Calculated properties

With r2SCAN+rVV10 with HSE06 band edges, we obtain for the point defect Te_{Bi} in BiSbTe3 (R3m, no. 160) (in the growth environment that most promotes this defect) a formation energy with Fermi level at valence band top (charge +1) of 0.25 eV and a formation energy with Fermi level at valence band top (charge -1) of 1.01 eV.
Calculations on AuFeSr2O6 (C2/m, no. 12) with r2SCAN+U yield an electrons per atom (filled shells, Fe 3d) of 5.6, a band centre from the valence band top (filled shells, Fe 3d) of -5.62 eV, an electrons per atom (filled shells, Au 5d) of 8.2, a band centre from the valence band top (filled shells, Au 5d) of -5.42 eV, an electrons per atom (filled shells, O 2p) of 5.1 and a band centre from the valence band top (filled shells, O 2p) of -2.19 eV.
With r2SCAN+rVV10, we obtain for ZrLaSe3 (Cmcm, no. 63) a resistivity times mean free path along worst axis of 172 ×10⁻¹⁶ Ω m².
Calculations on Pd15Cu4Au (P4/mmm) with r2SCAN yield a unscreened plasma energy of free electrons of 6.01 eV, a least unscreened plasma energy over polarisations of 5.82 eV, a plasmonic quality −ε1/ε2 at 633 nm of 0.70, a sunlight absorbed by an opaque piece of 27 %, a daylight through a 10 nm film of 24 % and a width of hyperbolic range of 0.00 eV.
Calculations on LuNaK2F6 (I4/m, no. 87) with PBEsol yield a lowest optical phonon at the zone centre (negative if imaginary) of -47.99 cm⁻¹, a mean electronic relative permittivity of 2.081, a long-wavelength refractive index (mean over directions) of 1.443 and a birefringence (extraordinary less ordinary index) of 0.007.
With r2SCAN, we obtain for Sn4AuPd15 (P4/mmm, no. 123) a reflectance (450 nm) of 60 %, a reflectance (550 nm) of 65 %, a reflectance (633 nm) of 64 % and a reflectance (650 nm) of 64 %.
Calculations on BaCa3Ge4O12 (Pm) (-3.6% biaxial strain in the (100) plane) with LC-ωPBE yield a calculated band gap of 9.17 eV.
With r2SCAN+rVV10, we obtain for UK2As2Se6 (P-1, no. 2) a sizes of spin moments (with spin-orbit coupling, U) of 1.83 μB.
Calculations on Ba2TeCl2 (P-3m1, no. 164) with HSE06 yield a calculated band gap of 3.73 eV.
Calculations on the point defect K_{Ba} in Hf3Ba4O10 (I4/mmm, no. 139) (4e position (0, 0, 0.3), grown under conditions most conducive to this defect) with r2SCAN with HSE06 band edges yield a formation energy with Fermi level at valence band top (charge 0) of 1.12 eV and a formation energy with Fermi level at valence band top (charge -1) of 1.82 eV.
Calculations on Al2Ti6C (P-3m1, no. 164) (start: r²SCAN) with G0W0@r2SCAN yield a lifetime of electrons at 2 eV by G0W0 of 4.0 fs, an inelastic mean free path of electrons at 2 eV by G0W0 of 0.5 nm, a lifetime of holes at 2 eV by G0W0 of 3.3 fs, an inelastic mean free path of holes at 2 eV by G0W0 of 0.6 nm and an inelastic mean free path of electrons at 5 eV by G0W0 of 0.2 nm.
With PBEsol, we obtain for Ru2CaS4O2 (C2, no. 5) a density of 4.576 g/cm³, a mean distance to the nearest neighbour of 2.149 Å, a lattice constant a of 5.983 Å, a lattice constant b of 10.01 Å, a lattice constant c of 4.888 Å and a β of the conventional cell of 93.77 °.
With r2SCAN, we obtain for Mo2AlTlO8 (P-3m1, no. 164) a volume of 16.5 Å³ per atom.
Calculations on Co2Ru4NbTa (I4/mmm, no. 139) with PBEsol yield a lowest optical phonon at the zone centre (negative if imaginary) of 74.39 cm⁻¹.
With GAM, we obtain for the IrW (1 1 0) surface (P4/mmm, no. 123) (slab thickness = 7.8 Å) a surface energy of 3.90 J/m².
Calculations on ZnPt (Pmmn, no. 59) with PBEsol yield a bulk modulus of 186 GPa.
Calculations on the point defect W_{Ta} in Ta2Ca4O9 (P2_1/c, no. 14) (at (0.33, 0.51, 0.16) on a 4e lattice site) with r2SCAN with HSE06 band edges (remark: further charges may be stable) yield a unpaired electrons (charge +1) of 0.00, a unpaired electrons (charge 0) of 1, a unpaired electrons (charge -1) of 2 and a unpaired electrons (charge -2) of 3.
Calculations on Rh2Co3Ni (C2/m) with SevenNet-l3i5 (machine-learned potential) yield a bulk modulus of 223 GPa.
Calculations on CrCdLi2Cl6 (P1, no. 1) with r2SCAN+U shifted to the HSE06 gap yield a refractive index at 589 nm (nearly perpendicular to the bc plane) of 1.78, a refractive index at 589 nm (at 10° from c) of 1.80 and a refractive index at 589 nm (at 36° from b) of 1.82.
With r2SCAN shifted to the HSE06 gap, we obtain for Bi2Al4O9 (Pbam) a refractive index at 589 nm (along a) of 2.02, a refractive index at 589 nm (along b) of 2.01 and a refractive index at 589 nm (along c) of 1.98.
With LDA, we obtain for Zn2LaP2 (I4/mmm, no. 139) a density of states within about 0.2 eV of the Fermi level of 0.275 states/eV per atom.
With PBEsol+D3, we obtain for AgKO2 (Pmmm, no. 47) (-1% equibiaxial strain in (001)) a calculated smallest direct gap of 1.276 eV.
Calculations on MgZn2O3 (Imm2) with r2SCAN yield a rms displacement along one axis at 0 K (Mg) of 0.050 Å, a rms displacement along one axis at 0 K (Zn) of 0.043 Å and a rms displacement along one axis at 0 K (O) of 0.054 Å.
Calculations on Y2Si2CN6 (Immm, no. 71) with vdW-DF-C09 yield a volume of 16.1 Å³ per atom.
Calculations on ZnF6 (P-1, no. 2) with r2SCAN+rVV10 (remark: without LO-TO splitting) yield a highest zone-center phonon frequency of 815 cm⁻¹.
With HSE06, we obtain for the Ga4GeSb2Te (0 0 1) surface (I-42m, no. 121) (a half layer of Sb termination above 2 Ga, from the bulk band edges) a surface ionization energy of 4.97 eV.
Calculations on NiNbGe (I4/mmm, no. 139) with r2SCAN yield a colour CIELAB (L*) of 78, a colour CIELAB (a*) of 1, a colour CIELAB (b*) of -1 and a colour CIELAB (C*) of 1.
Calculations on CoFe3W2 (P6_3/mmc, no. 194) with r2SCAN yield a volume of 12.7 Å³ per atom.
Calculations on Ag2CeGe2 (I4/mmm, no. 139) with r2SCAN yield a site moments (Ce) of 0.95 μB. Experimentally, it has an ordered moment of 1.23 μB (for Ce, roughly, in an amplitude-modulated spin-density wave, at 1.5 K, by neutron diffraction, on a single crystal).
Calculations on CrCoCsF6 (C2/m, no. 12) with r2SCAN+U shifted to the HSE06 gap yield an onset of direct absorption at 1 per μm of 3.90 eV, a calculated onset above band gap of 0.23 eV, an onset of direct absorption at 10 per μm of 7.17 eV, a direct absorption at 589 nm of 0.00 per μm and an efficiency of an ideal solar cell 0.5 μm thick by direct absorption of 0.2 %.
With r2SCAN+U, we obtain for NbCrF6 (I4/mmm, no. 139) an energy above hull of 41 meV/atom and a density of 3.12 g/cm³.
Calculations on Mo7Ta (Cmmm, no. 65) with r2SCAN yield a states at Fermi level with spin-orbit coupling of 0.48 per eV per atom.